Computed values

Q: What does DFT-r2SCAN give for Mn2CoNi (P4/mmm)?
A: The mean atomic volume is 12.0 A^3/atom.

Task: estimate the DFT-PBEsol result for LiBC (P63/mmc) (-0.5% uniaxial strain along [1-100]).
Answer: length of lattice vector a 2.729 Å, unit-cell edge length c 6.943 Å, D_calc 2.200 g cm⁻³, mean nearest-neighbor separation 1.830 Å, d_min(B–first shell) 1.574 Å and distance from B to its farthest first-shell neighbor 1.580 Å
When unstrained LiBC (hexagonal layered, ordered B-C layers, P63/mmc) is measured, a = 2.75, c = 7.058 Å (x-ray diffraction).